DFT results

According to r²SCAN, La₃Ir₂Ge₄ (C2/m, monoclinic) has a DOS at EF of 0.58 per eV per atom.
According to r²SCAN, Rb₂KTlF₆ (C2/m, monoclinic) has a V/N of 20 Å3/atom.
At the vdW-DF3-opt2 level, chalcopyrite silver gallium selenide (I4̄2d, tetragonal) shows a C33 of 64.1 GPa, a C44 of 16.4 GPa and a C66 of 25.2 GPa. When it is measured, the C33 is 70.7 GPa (inelastic neutron scattering), the C44 is 21.2 GPa (inelastic neutron scattering) and the C66 is 24.7 GPa (inelastic neutron scattering).
According to r²SCAN, the (110) face of NbIr₅Ga₄ (P4/mmm, tetragonal) (4.2 Å film) has a mean nearest-neighbor separation of 2.599 Å, a slab thickness between the outermost nuclei of 2.427 Å and a shortest interatomic distance of 2.583 Å.